Calculated properties

Task: estimate the r2SCAN result for tetragonal Ca2SnGeP4 (space group I-4).
Answer: ρ 3.291 g/cm^3, average nearest-neighbour interatomic distance 2.479 Å, a 6.758 Å, cell length c 8.737 Å and average Ca-site bond length (4 nearest neighbors) 2.885 Å

Q: What does r²SCAN+rVV10 give for rhombohedral KLaTeS (space group R3m)?
A: The principal EFG component Vzz at the K site is -0.74 ×10²¹ V/m², the asymmetry parameter of the electric field gradient at K is 0.00, the magnitude of CQ(K) is 1.08 MHz, the highest K NQR frequency is 0.542 MHz, the principal EFG component Vzz at the La site is 4.94 ×10²¹ V/m² and the asymmetry parameter of the electric field gradient at La is 0.00.

Q: What does r2SCAN give for trigonal Na2SnF6 (space group P-31m)?
A: The a is 5.430 Å, the cell length c is 4.741 Å, the ρ is 3.822 g/cm^3, the average nearest-neighbour interatomic distance is 2.045 Å and the ⟨dNN⟩ for F is 1.978 Å.
When Na2SnF6 (tetragonal) is measured, the density is 3.64 g/cm³.

Q: What does rVV10+SOC give for MgThN2 (space group Pmmn)?
A: The average volume per atom is 16.2 A^3/atom.

Q: What does HSE06 give for UP2S7 (space group Fddd)?
A: The calculated Eg is 2.46 eV.

Q: What does r2SCAN give for orthorhombic Zr5Ru6Al (space group Immm)?
A: The reflectance trough wavelength is 500 nm and the reflectivity at the bottom of the spectral dip is 48 %.

Task: estimate the r²SCAN+rVV10 result for trigonal RbLiTeI6 (space group P312).
Answer: principal EFG component Vzz at the Rb site -1.45 ×10²¹ V/m², asymmetry parameter of the electric field gradient at Rb 0.00, magnitude of CQ(Rb) 4.67 MHz, highest Rb NQR frequency 2.34 MHz, principal EFG component Vzz at the Li site 0.00 ×10²¹ V/m² and principal EFG component Vzz at the Te site 0.194 ×10²¹ V/m²

Task: estimate the r2SCAN result for hexagonal NbVB4 (space group P6/mmm).
Answer: principal EFG component Vzz at the Nb site 5.25 ×10²¹ V/m², asymmetry parameter of the electric field gradient at Nb 0.00, magnitude of CQ(Nb) 40.6 MHz, highest Nb NQR frequency 6.77 MHz, principal EFG component Vzz at the V site 1.39 ×10²¹ V/m² and asymmetry parameter of the electric field gradient at V 0.00

Q: What does r²SCAN+rVV10 give for amorphous (HfO2)0.53(SiO2)0.47 (remark: a learned potential made the glass; this method failed its lab check; its conductivities tend to be low)?
A: The thermal conductivity at 100 K from Allen-Feldman theory is 0.327 W m⁻¹ K⁻¹, the thermal conductivity at 150 K from Allen-Feldman theory is 0.444 W m⁻¹ K⁻¹, the thermal conductivity at 200 K from Allen-Feldman theory is 0.529 W m⁻¹ K⁻¹, the thermal conductivity at 250 K from Allen-Feldman theory is 0.591 W m⁻¹ K⁻¹, the thermal conductivity at 400 K from Allen-Feldman theory is 0.702 W m⁻¹ K⁻¹ and the thermal conductivity at 500 K from Allen-Feldman theory is 0.741 W m⁻¹ K⁻¹.

Task: estimate the r2SCAN result for Pb3(PO4)2 (space group C2/c).
Answer: energy above the convex hull 0.0 meV per atom, atomisation energy per atom 4.99 eV per atom, ρ 6.80 g/cm^3 and E_form (SOC) -1.988 eV per atom
Experiment gives Pb3(PO4)2 (C2/c) a density of 7.43 g/cm³ (low-temperature monoclinic, single crystal, X-ray density) and a formation enthalpy of -620.3 kcal/mol (single crystal, 298 K).

Task: estimate the r²SCAN+rVV10 result for orthorhombic PtSO4 (space group Ibam).
Answer: calculated min. direct gap (incl. SOC) 1.68 eV

Task: estimate the strained cells' levels (r²SCAN, without spin-orbit coupling) result for AgMg2InSe4 (space group Pmn21) (temperature: 600, bands: hse06, carriers: electrons, doping: 19).
Answer: electron DP constant 3.3 eV

Q: What does r2SCAN give for orthorhombic Zr2P2Te (space group Immm)?
A: The ρ is 4.863 g/cm^3, the average nearest-neighbour interatomic distance is 2.671 Å, the a is 3.905 Å, the length of lattice vector b is 5.185 Å, the cell length c is 12.55 Å and the average P-site bond length (4 nearest neighbors) is 2.594 Å.

Q: What does r²SCAN+rVV10 give for tetragonal Cs2OsBrCl5 (space group I4mm)?
A: The energy above the convex hull is 2 meV per atom, the atomisation energy per atom is 3.51 eV per atom, the ρ is 4.45 g/cm^3 and the E_form (SOC) is -1.494 eV per atom.

Task: estimate the r2SCAN result for TiNi14Ga (space group P4/mmm).
Answer: DOS(EF) 1.09 per eV per atom

Task: estimate the TPSS result for rhombohedral ordered In0.4Al0.6P (space group R3m) (+2% equibiaxial strain in (0001)).
Answer: calculated direct gap Eg,dir 1.715 eV

Task: estimate the r2SCAN result for Mg2CoH4 (space group Cmcm).
Answer: energy above the convex hull 37 meV per atom, atomisation energy per atom 2.74 eV per atom and ρ 2.88 g/cm^3

Task: estimate the r²SCAN+U result for orthorhombic PbCo(SeO3)2 (space group Pna21).
Answer: average volume per atom 14.0 A^3/atom
Experiment gives PbCo(SeO3)2 (Pnma) a volume of 13.92 Å³/atom (293 K, diffraction).

Q: What does r2SCAN give for NaAgF6 (space group R-3)?
A: The frequency of the lowest Γ-point optical mode (negative values denote imaginary frequencies) is 93.17 cm^-1, the relative permittivity εr (electronic contribution, averaged over directions) is 2.717 and the mean long-wavelength refractive index is 1.648.

Q: What does MACE-MPA-0 (machine-learned potential) give for monoclinic BiTaTe4 (space group C2/m) (remark: doubtful: it includes the strain energy of another functional's geometry)?
A: The formation energy per atom is -0.22 eV per atom.

Q: What does LDA give for iron-site gold in rhombohedral BiFeO3 (space group R3c) (1 of 8 replaced)?
A: The total spin moment ms of the cell is 2.999 μB and the highest spin magnetic moment among all atomic sites is 3.511 μB.

Task: estimate the r2SCAN result for tetragonal Pt2Si.
Answer: ρ 15.00 g/cm^3, decomposition energy (negative if stable) -72 meV per atom, atomisation energy per atom 6.09 eV per atom and total DOS at the Fermi energy 0.23 per eV per atom
When it is measured, the density is 16.268 g/cm³ (X-ray).

Q: What does r2SCAN give for orthorhombic CaAcPH2 (space group Cmcm)?
A: The avg. Bader vol. (Ca) is 13.4 Å^3, the avg. Bader vol. (Ac) is 25.1 Å^3, the avg. Bader vol. (P) is 35.4 Å^3 and the avg. Bader vol. (H) is 10.3 Å^3.

Q: What does r2SCAN give for a hexagonal Lu2Fe3O7(0001) slab (space group P63/mmc)?
A: The vacuum work function is 3.83 eV.